Simulation summary

Formula, Symmetry, Case, observed, Theory, Remark, Result
infinite-layer LaNiO₂, -, biaxially strained by -0.8% in the (001) plane, -, LDA, -, D(E) averaged from about 0.2 eV below to about 0.2 eV above EF 0.310 states/eV per atom; average electron speed at the Fermi level 4.964 10⁵ m/s; largest single-site spin moment (m_max) 0.000 μB
W₂RuNi₂Si₄, P3m1, -, -, WC, -, D(E) averaged from about 0.2 eV below to about 0.2 eV above EF 0.424 states/eV per atom
WNi2, Immm, +2% biaxial strain in the (001) plane, -, r²SCAN+rVV10, -, D(E) averaged from about 0.2 eV below to about 0.2 eV above EF 0.575 states/eV per atom; average electron speed at the Fermi level 4.428 10⁵ m/s; elastic strain energy 15.56 meV atom⁻¹; mean in-plane normal stress in the tension-positive convention 10.12 GPa
Zr₄GaN₃, Pm3̄m, -, -, TM, -, D(E) averaged from about 0.2 eV below to about 0.2 eV above EF 0.369 states/eV per atom
NbCoMo₄, Cmm2, +2.4% biaxial (001) strain at constant perpendicular cell length, -, LDA, -, D(E) averaged from about 0.2 eV below to about 0.2 eV above EF 0.814 states/eV per atom
NbMoCu₂Al₄, P4̄m2, -, -, LDA, -, D(E) averaged from about 0.2 eV below to about 0.2 eV above EF 0.656 states/eV per atom
In₃AuP₄, I4̄2m, -, -, r²SCAN, -, D(E) averaged from about 0.2 eV below to about 0.2 eV above EF 0.517 states/eV per atom
YZrBi, P4/nmm, -, -, N12, -, D(E) averaged from about 0.2 eV below to about 0.2 eV above EF 0.910 states/eV per atom
LaAg2GeSi, I4mm, "+2.4% biaxial strain in the (001) plane, other dimensions held", -, r²SCAN-L, -, D(E) averaged from about 0.2 eV below to about 0.2 eV above EF 0.283 states/eV per atom; elastic strain energy 12.31 meV atom⁻¹; mean in-plane normal stress in the tension-positive convention 4.082 GPa
VHfS₃Se, P3m1, -, -, LDA (VWN), -, D(E) averaged from about 0.2 eV below to about 0.2 eV above EF 0.327 states/eV per atom; spin polarisation near the Fermi level 63.19 %; largest single-site spin moment (m_max) 1.011 μB
PdSi, P4/nmm, -, -, HSE, -, D(E) averaged from about 0.2 eV below to about 0.2 eV above EF 0.190 states/eV per atom; average electron speed at the Fermi level 8.950 10⁵ m/s
VTi₂SiC₄, P3m1, at the lattice parameters of TaTi₂SiC₄, -, r²SCAN, -, D(E) averaged from about 0.2 eV below to about 0.2 eV above EF 0.335 states/eV per atom
HfVO₄, I4̄m2, at the lattice parameters of HfSnO₄, -, LDA, -, D(E) averaged from about 0.2 eV below to about 0.2 eV above EF 0.665 states/eV per atom; spin polarisation near the Fermi level 97.51 %; largest single-site spin moment (m_max) 1.020 μB
Cr₂Ni₂C, R3̄m, -, -, vdW-DF2, -, D(E) averaged from about 0.2 eV below to about 0.2 eV above EF 1.565 states/eV per atom
AuPd₄In, Cmmm, -, -, HSEsol, -, D(E) averaged from about 0.2 eV below to about 0.2 eV above EF 0.238 states/eV per atom; VRH shear modulus G 49.42 GPa; E_Hill 135.5 GPa; isotropic Poisson ratio (VRH) 0.371; polycrystalline P-wave velocity 4.290 km/s; polycrystalline transverse sound velocity 1.942 km/s
Y2ScCu3, P4/mmm, -, -, HSE, -, D(E) averaged from about 0.2 eV below to about 0.2 eV above EF 0.491 states/eV per atom
Y2NiZn, P4/mmm, "(110) surface, 12.1 Å film", -, GGA-PBEsol, -, D(E) averaged from about 0.2 eV below to about 0.2 eV above EF 0.717 states/eV per atom
Pt2Al3, P-3m1, +2.4% uniaxial strain along [0001], -, LDA, -, "D(E) averaged from about 0.2 eV below to about 0.2 eV above EF 0.167 states/eV per atom; elastic strain energy 7.003 meV atom⁻¹; σ (uniaxial, tension positive) 5.843 GPa"
RuAu₅, Cmmm, -, -, GGA-PBEsol, -, D(E) averaged from about 0.2 eV below to about 0.2 eV above EF 0.916 states/eV per atom; spin polarisation near the Fermi level -3.49 %; VRH shear modulus G 32.35 GPa; E_Hill 91.49 GPa; largest single-site spin moment (m_max) 0.104 μB; isotropic Poisson ratio (VRH) 0.414
Ag₂HgPbS₂Te₂, C2, uniaxial [010] strain of -1%, -, r²SCAN, -, "D(E) averaged from about 0.2 eV below to about 0.2 eV above EF 0.161 states/eV per atom; elastic strain energy 0.177 meV atom⁻¹; σ (uniaxial, tension positive) -0.178 GPa"
InGa2Si, Pmmm, -, -, HSE, "doubtful: the k-mesh, or the interpolation on it, may be too coarse", D(E) averaged from about 0.2 eV below to about 0.2 eV above EF 0.386 states/eV per atom; average electron speed at the Fermi level 9.207 10⁵ m/s
Ti₂Se₃, R3̄c, biaxially strained by +1% in the (0001) plane, -, LAK, -, D(E) averaged from about 0.2 eV below to about 0.2 eV above EF 0.438 states/eV per atom
Fe3Ge, Pm-3m, "+3% biaxial strain in the (001) plane, other dimensions held", "unstrained Fe3Ge (Pm-3m): ordered moment = 2.2 μB (for Fe, magnetization and Mossbauer spectroscopy)", LDA, -, D(E) averaged from about 0.2 eV below to about 0.2 eV above EF 1.017 states/eV per atom; average electron speed at the Fermi level 2.201 10⁵ m/s; spin polarisation near the Fermi level -53.81 %; largest single-site spin moment (m_max) 2.266 μB
Fe₂CoPt₃, P2/m, -, -, r²SCAN+rVV10, -, D(E) averaged from about 0.2 eV below to about 0.2 eV above EF 0.614 states/eV per atom; spin polarisation near the Fermi level -57.57 %; largest single-site spin moment (m_max) 3.294 μB